Simulation summary

[r2SCAN meta-GGA] ZrFeBe2 (space group R-3m), no spin: bulk modulus = 150 GPa
[r2SCAN meta-GGA] zinc-blende BP (space group F-43m), uniaxial ε_[001] = +2.4%, ε_⊥ = 0: hole effective mass m_h* harmonically averaged over directions = 0.263 m0, energy difference ΔE with respect to the unstrained lattice = 7.351 meV atom⁻¹, applied uniaxial stress (σ > 0 for tension) = 8.453 GPa
[r2SCAN meta-GGA] LaCu2 (space group P6/mmm), +2.4% uniaxial strain along [0001]: V/N = 20.8 Å^3/atom [experiment: unstrained LaCu2 (P6/mmm): volume 20.81 Å³/atom (diffraction)]
[r2SCAN meta-GGA] La2CuTiO6 (space group P21/c): current spin polarization along the optimal direction = 0.0 %, largest altermagnetic band splitting = 0.00 eV, average AM spin splitting = 0.000 eV, stabilization energy of the best altermagnetic state over the best non-altermagnetic state = -6.2 meV per magnetic atom
[r2SCAN meta-GGA] hexagonal rubidium tungsten oxide Rb2W4O13 (space group P6): algebraically smallest principal piezoelectric strain constant under a polar-axis field = -17.0 pC/N, largest squared coupling factor of the thickness-shear mode = 21.3 %, max. clamped-film piezoelectric constant e31,f = 2.60 C m⁻², (e31,f²/ε)_max = 24.1 GPa
[r²SCAN+rVV10] rhombohedral rubidium beryllium fluoride RbBe2F5 (space group R3): theoretical density = 3.04 g cm⁻³, energy relative to the most stable decomposition products = 23 meV atom⁻¹, cohesive energy (E_coh) = 5.07 eV atom⁻¹
[PBEsol, on the structure from r²SCAN+rVV10, of the electrons alone] triclinic mercury chromium oxide Hg3CrO6 (space group P-1): refractive index n (PBEsol) = 2.457, PBEsol-calculated refractive-index anisotropy Δn = 0.323
[PBEsol with the coupling to phonons] Mo2PH (space group P63/mmc): electronic specific heat coefficient γ = 3.63 mJ/(mol K²)
[r²SCAN linear response] CsFeS2 (space group I-42d): magnon band width W_mag (linear-response method) = 200 meV, Curie-Weiss temperature from linear response = -1537 K, linear-response magnon speed = 76.1 km/s, T_N^MFA (linear response) = 1608 K
[PET-OMAD-S (machine-learned potential)] CsCl-type AgMg, pressure: 10 GPa: bulk modulus = 114 GPa [experiment: AgMg (beta', Pm-3m) at ambient pressure: bulk modulus 68.6 GPa (single crystal, 77 K, from single-crystal elastic constants)]
[DFT (PBE)] orthorhombic GeNiPtSi(100) surface (space group Pmn21), film thickness 5.4 Å: vacuum work function = 4.63 eV
[r2SCAN meta-GGA] Y4PtCd (space group F-43m): calculated energy band gap = 0.00 eV
[DFT (PBEsol)] corundum-type In2O3 (space group R-3c) (remark: doubtful): relative permittivity ε_r (electronic contribution, averaged over directions) = 5.104, directionally averaged long-wavelength refractive index = 2.259 [experiment: In2O3 (Ia-3): refractive index 2.1; In2O3 (bixbyite, Ia-3): electronic permittivity 4.6]
[DFT (PBEsol)] Ga3P2As (space group I-4m2): V/N = 20.9 Å^3/atom
[constrained RPA (on r²SCAN's bands without spin)] tetragonal vanadium oxide VO2 (space group P4/nmm), bands: r2scan: partially screened Coulomb interaction U of the frontier d bands (cRPA) = 3.5 eV, U_cRPA/W for the frontier d states = 1.64, ion-to-ion electron-transfer cost over the orbitals' spread due to hopping = 1.76
[PBEsol on HSE06 bands + SOC] GaBP2 (space group P-4m2), -0.5% biaxial strain in the (001) plane (remark: doubtful): electron mobility (strain-plane average, 300 K) = 907.0 cm2/V·s, hole drift mobility perpendicular to the plane of strain (T = 300 K) = 739.4 cm2/V·s
[r2SCAN meta-GGA] orthorhombic intermetallic UBe (space group Cmcm): net spin moment = 0.00 μ_B/atom
[VASP (PBE, one k-point)] Te–Ga in 1.9 µm of silicon, doped to 2e14 cm⁻³: first trap energy level (E_T − E_V) = 0.836 eV, E_CBM − E(last level) = 0.318 eV, base-10 logarithm of the dark current density = -19.6 A/cm²
[r2SCAN meta-GGA] tetragonal intermetallic NbFeRu2 (space group P4/mmm): charge-current spin polarization P_j (majority spin positive) = 0.0 %, smallest unscreened plasma frequency for any polarisation direction = 2.84 eV, ħω_p (largest principal component) = 4.33 eV, ρ × λ = 17.1 10⁻¹⁶ Ω m², minimum ρλ over the transport axes = 13.4 10⁻¹⁶ Ω m², ρλ along the worst axis = 38.2 10⁻¹⁶ Ω m²
[DFT (PBE)] MnV2N3 (space group R-3m): bulk modulus = 305 GPa
[r2SCAN meta-GGA] tetragonal intermetallic Nb3Fe8Al9 (space group P4/mmm): theoretical density = 5.93 g cm⁻³, cohesive energy (E_coh) = 4.62 eV atom⁻¹, D(E_F) = 0.515 per eV per atom
[DFT (PBE)] Mo4BeB3 (space group I4/mcm): V/N = 10.9 Å^3/atom
[DFT (PBE)] orthorhombic B2Ni4Sc3Si2 (space group Immm): bulk modulus = 153 GPa
[r2SCAN meta-GGA] rhombohedral B3Cl3K (space group R-3): formation energy per atom = -0.97 eV atom⁻¹